Calculated properties

Measurements on NbCoSn (F-43m) find a volume of 17.53 Å³/atom (diffraction). Calculations on half-Heusler NbCoSn with r2SCAN yield a volume per atom of 17.4 Å³/atom.